ScCo2CsCl8 (C2/m)
functional: HSE06
theoretical lowest direct bandgap: 4.26 eV

C12H12N4O3 (P-1)
functional: HSE06
theoretical lowest direct bandgap: 2.91 eV
theoretical E_gap with SO coupling: 2.86 eV

TlCuSe (P4/nmm)
functional: HSE06
theoretical lowest direct bandgap: 1.49 eV
theoretical E_gap with SO coupling: 0.27 eV
theoretical SOC-corrected minimum direct gap: 1.32 eV
experiment: TlCuSe (P4/nmm): band gap 0.56 eV (polycrystal, doped, Arrhenius fit of Hall carrier density)

NHS7 (Pnma)
functional: HSE06
theoretical lowest direct bandgap: 3.62 eV
theoretical E_gap with SO coupling: 3.62 eV

C16H20MnN6O8 (P-1)
functional: HSE06
theoretical lowest direct bandgap: 2.84 eV

Ba3PN (Pmc21)
functional: HSE06
theoretical lowest direct bandgap: 1.69 eV
theoretical E_gap with SO coupling: 1.62 eV

pyrite-type silicon dioxide
functional: PBE0
theoretical lowest direct bandgap: 7.40 eV
ρ_calc: 4.59 g/cm3
experiment: SiO2 (P42/mnm): optical gap 8.75 eV (single crystal, 290 K, optical absorption threshold); SiO2 (hexagonal quartz-like): density 2.65 g/cm³

RbHCl (P21/c)
functional: r2SCAN+rVV10
theoretical lowest direct bandgap: 5.88 eV

MnTl2K2Cl6 (C2/m)
functional: r2SCAN+U+rVV10
theoretical lowest direct bandgap: 3.77 eV
theoretical E_gap with SO coupling: 3.46 eV

YAgS2O8 (P21/m)
functional: r2SCAN
theoretical lowest direct bandgap: 4.30 eV

CuLuEuTe3 (Cmcm)
functional: HSE06
theoretical lowest direct bandgap: 1.21 eV

CuCsBrF2 (Cmcm)
functional: HSE06
theoretical lowest direct bandgap: 2.65 eV

Hf2ThN4 (Cmcm)
functional: HSE06
theoretical lowest direct bandgap: 0.91 eV
theoretical E_gap with SO coupling: 0.42 eV
theoretical SOC-corrected minimum direct gap: 0.90 eV

MnGeON (P4/nmm)
functional: HSE06
theoretical lowest direct bandgap: 0.89 eV

manganese trichloride (P-1)
functional: r2SCAN+U+rVV10
theoretical lowest direct bandgap: 1.11 eV

Mg3SnP2Se2 (Pmn21)
functional: r2SCAN+rVV10
theoretical lowest direct bandgap: 2.02 eV

ZnRhKH6 (P312)
functional: HSE06
theoretical lowest direct bandgap: 4.14 eV
theoretical E_gap with SO coupling: 3.00 eV

filled skutterudite Fe4CeP12 (Im-3)
functional: HSE06
theoretical lowest direct bandgap: 1.51 eV
theoretical E_gap with SO coupling: 1.10 eV
experiment: optical gap 0.23 eV (filled skutterudite, optical)

C13H24ClNO (P-1)
functional: HSE06
theoretical lowest direct bandgap: 5.20 eV
theoretical E_gap with SO coupling: 5.19 eV

C2P4O4S4F4 (P2/c)
functional: HSE06
theoretical lowest direct bandgap: 5.10 eV
theoretical E_gap with SO coupling: 4.96 eV

Sn2TlCsF6 (Amm2)
functional: HSE06
theoretical lowest direct bandgap: 3.73 eV
theoretical E_gap with SO coupling: 3.44 eV
theoretical SOC-corrected minimum direct gap: 3.57 eV

tetrafluorosilane (I-43m)
functional: HSE06
theoretical lowest direct bandgap: 11.13 eV
theoretical E_gap with SO coupling: 10.30 eV

C14H22O4 (P21)
functional: HSE06
theoretical lowest direct bandgap: 7.28 eV
theoretical E_gap with SO coupling: 7.25 eV

MnCaKBr5 (C2/c)
functional: HSE06
theoretical lowest direct bandgap: 5.21 eV